OsP3 (P-1) was studied in hybrid DFT (HSE06), where its calculated band gap equals 1.90 eV.
ZnAl2O4 spinel (Fd-3m) was studied in optB88-vdW, where its calculated band gap equals 4.26 eV.
RbKGe2I6 (R3) was studied in DFT (r2SCAN), where its calculated band gap equals 1.76 eV.
the indium gallium nitride InGa2N3 (P3m1) (+2% (0001) biaxial strain) was studied in HSE06@PBE, where its calculated band gap equals 1.41 eV.
Within r2SCAN+rVV10, CuTe2Br (P21/c) is found to have a calculated band gap of 0.70 eV. As measured, CuTe2Br (P21/c) has an optical gap of 1.2 eV (single crystal, 298 K, spectral reflectance).
Within hybrid DFT (HSE06), cesium hexafluoroniobate (P63/mmc) is found to have a calculated band gap of 7.88 eV.
rock-salt calcium telluride (at 0.5 GPa) was studied in HSE06@PBE, where its calculated band gap equals 2.28 eV. Measurements on CaTe (Fm-3m) at ambient pressure find an optical gap of 4.1 eV.
Sr2PI (R-3m) (at the lattice parameters of Ca2PI) was studied in HSE06@PBE, where its calculated band gap equals 1.75 eV.
calcium fluoride (Fm-3m) (-1.5% (001) biaxial strain) was studied in hybrid DFT (HSE06), where its calculated band gap equals 9.55 eV. In the lab, unstrained CaF2 (Fm-3m) shows a band gap of 12.1 eV.
Ba2UN2S2 (I4/mmm) was studied in hybrid DFT (HSE06), where its calculated band gap equals 1.29 eV.
Within hybrid DFT (HSE06), ZnIn2At4 (P21) is found to have a calculated band gap of 2.15 eV.
the cesium silver oxide CsAgO (Cmcm) was studied in r2SCAN+rVV10, where its calculated band gap equals 1.50 eV.
Within hybrid DFT (HSE06), the potassium copper antimonide K3Cu3Sb2 (R-3m) is found to have a calculated band gap of 1.82 eV.
L11 PtAg(11-20) (R-3m) (film thickness 6.9 Å) was studied in DFT (PBE), where its calculated band gap equals 0.00 eV.
the potassium thorium niobium oxide KTh2Nb3O12 (C2/c) was studied in hybrid DFT (HSE06), where its calculated band gap equals 5.22 eV.
A nanosheet of arsenic (Cmce) (2-layer-thick film) was studied in PBE+D3(BJ) (remark: doubtful: the gap is so narrow that the bands may be crossed or inverted), where its calculated band gap equals 0.06 eV. Measurements on bulk As (Cmce) find a band gap of 0.29 eV (quoted from a scanning tunnelling study).